DFT results

orthorhombic CdCsDySe₃ [Cmcm, No. 63] (at a temperature of 300 K) was studied in r2SCAN+rVV10, where its phonon thermal conductivity (κ_ph) equals 1.4 W/m·K, its isotopically pure lattice thermal conductivity equals 1.4 W/m·K, its lattice thermal conductivity at a grain size of 100 nm equals 1.1 W/m·K, its thermal diffusivity due to phonons equals 1.0 mm²/s, its isochoric heat capacity per unit volume equals 1.30 MJ/(m³ K) and its C_v-weighted anharmonic phonon linewidth as % of frequency equals 1.9.

CaTl3 [Pm-3m] was studied in r2SCAN+rVV10, where its V/N equals 27.3 Å^3/atom. As measured, it has a volume of 27.54 Å³/atom (diffraction).

tetragonal Al₃Pt₁₂V [P4/mmm, No. 123] was studied in r2SCAN meta-GGA (remark: metallic, and in good metals electrons carry most of the heat), where its bulk modulus divided by modulus of rigidity equals 2.50, its longitudinal wave speed c_L equals 4.69 km/s, its shear wave velocity equals 2.40 km/s, its Debye sound velocity v_D equals 2.68 km/s, its Debye characteristic temperature equals 326 K and its theoretical minimum κ_L equals 0.88 W/m·K.

orthorhombic GeH₂I₂S [Cmc2₁, No. 36] was studied in r2SCAN+rVV10, where its magnitude of the H quadrupole coupling constant equals 0.135 MHz, its highest zero-field quadrupole resonance frequency of the H nuclei equals 0.105 MHz, its EFG V_zz (S) equals 13.2 ×10²¹ V/m², its electric field gradient asymmetry η at the sulfur nucleus equals 0.99, its magnitude of the S quadrupole coupling constant equals 22.1 MHz and its highest zero-field quadrupole resonance frequency of the S nuclei equals 12.8 MHz.